First-principles data

With vdW-DF2, we obtain for L12 Pd₃Sn (space group Pm3̄m) a mean atomic volume of 18.3 A^3/atom. In the lab, it shows a volume of 15.61 Å³/atom (diffraction). Calculations on rhombohedral Tl₂MgCr₃F₁₂ (thallium magnesium chromium fluoride) (space group R3̄m) with r2SCAN+U yield a mean atomic volume of 15.5 A^3/atom. With HSE, we obtain for trigonal Ba₃In₃Ge₂TaO₁₄ (space group P321) a mean atomic volume of 16.0 A^3/atom. With GGA-PBEsol, we obtain for cubic Fe₃Ge (iron germanide) (space group Pm3̄m) (+1% (001) biaxial strain) a mean atomic volume of 11.6 A^3/atom. In experiments on unstrained Fe3Ge (P63/mmc), the volume is 12.21 Å³/atom (diffraction). Calculations on tetragonal intermetallic ScMg₂Ga₃ (space group P4/mmm) with r²SCAN yield a mean atomic volume of 18.5 A^3/atom. With r²SCAN, we obtain for trigonal Sr₃FeVReO₉ (space group P3m1) a mean atomic volume of 11.9 A^3/atom. With PET-MAD-S 1.6 (machine-learned potential), we obtain for monoclinic BaW₂S₆ (barium tungsten sulfide) (space group C2/m) a mean atomic volume of 25.4 A^3/atom. With HSE, we obtain for tetragonal Ta₂Si (tantalum silicide) (space group I4/mcm) (ε_[100] = +1.2%, uniaxial) a mean atomic volume of 16.1 A^3/atom. Calculations on monoclinic Zn₃GeO₅ (space group Cc) with r²SCAN yield a mean atomic volume of 12.9 A^3/atom. Calculations on tetragonal intermetallic Zr₄PtCu (space group I422) with EAM (force field) yield a mean atomic volume of 19.6 A^3/atom. With GGA-PBEsol, we obtain for trigonal YAgSeS (space group P3m1) a mean atomic volume of 23.7 A^3/atom. With r²SCAN, we obtain for orthorhombic Ti₃NiPt₂GaAl₂ (space group Amm2) a mean atomic volume of 15.0 A^3/atom.